| Formula | Symmetry | Case | Theory | Remark | Result | observed |
|---|---|---|---|---|---|---|
| β-PbO | Pbcm | neutral Pb vacancy, Pb-rich | r2SCAN+rVV10 | - | E_form 4.65 eV | - |
| Sr3In11 | Immm | - | r2SCAN meta-GGA | - | resistivity ρ at 300 K 37.0 micro-ohm cm | - |
| NdSF | Cmme | - | GGA-PBEsol | - | atomic volume 17.2 Å^3/atom | NdSF (P4/nmm): volume = 17.76 Å³/atom (diffraction) |
| C16H9N3O2 | Cc | - | r2SCAN+rVV10 shifted to the HSE06 gap | - | refractive index in the long-wavelength limit 1.92; high-frequency dielectric constant 3.67; index of refraction n for 589 nm light 2.02; long-wavelength birefringence 0.507; double refraction for 589 nm light 0.613; Abbe's number 9.9 | - |
| HgGaAlGeAs4 | P222 | - | r2SCAN meta-GGA | - | atomic volume 24.1 Å^3/atom | - |
| FePdGa2 | P4/mmm | - | r2SCAN meta-GGA | - | iron 3d density of states at the Fermi energy per eV per iron atom 0.64; palladium 4d density of states at the Fermi energy per eV per palladium atom 0.16; gallium 4s density of states at the Fermi energy per eV per gallium atom 0.032; gallium 4p density of states at the Fermi energy per eV per gallium atom 0.15 | - |
| Ba2MnTe3 | Pnma | - | r2SCAN+rVV10 | - | specific heat c at room temperature 0.209 kJ/(kg K) | - |
| ordered Sr0.5Ca0.5GeO3 | C2/c | - | r2SCAN meta-GGA | - | formation energy -2.47 eV atom⁻¹ | - |
| AgZn(SO4)2 | C2/m | - | HSE06 hybrid DFT | - | calculated energy gap 1.44 eV | - |
| film of cubic Si(110) on tetragonal CuInS2(110) | - | - | r2SCAN+rVV10 with HSE06 band edges | - | band offset VBM(film) − VBM(substrate) 0.422 eV; band offset CBM(film) − CBM(substrate) 0.349 eV | the interface of Si with CuInS2: valence band offset = 0.08 eV (in size, core-level XPS) |
| BaAu4Sn4 | C2/m | - | r2SCAN meta-GGA | - | Bader partial charge averaged over Ba sites 1.37 e; Bader partial charge averaged over Au sites -0.85 e; Bader partial charge averaged over Sn sites 0.50 e | - |
| CaFe2O4 | Fd-3m | - | r2SCAN+U | - | Bader partial charge averaged over Ca sites 1.56 e; Bader partial charge averaged over Fe sites 1.91 e; Bader partial charge averaged over O sites -1.35 e | - |
| Bi3AsTe3 | R3m | - | the study of doping limits (r2SCAN+rVV10, against HSE06's band edges) | - | VBM-referenced Fermi energy at the hole-doping limit -0.18 eV; CBM energy minus n-type Fermi-level pinning energy 0.50 eV | - |
| TaNb2Sn | P4/mmm | - | r2SCAN meta-GGA | - | interband imaginary permittivity ε″ at 3 eV 19; interband imaginary permittivity ε″ at 5 eV 13 | - |
| GaC4N2H4Cl3 | C2/c | - | r2SCAN+rVV10 | - | rms displacement of Cl along the a axis at 298 K 0.193 Å; root mean square displacement (RMSD) of Cl along the crystallographic b axis at 298 K 0.177 Å; rms thermal displacement of Cl atoms parallel to c at 298 K 0.176 Å | - |
| TiZnGa | P-6m2 | - | SevenNet-l3i5 (machine-learned potential) | without LO-TO splitting | highest Γ-point phonon frequency 260 cm^-1 | - |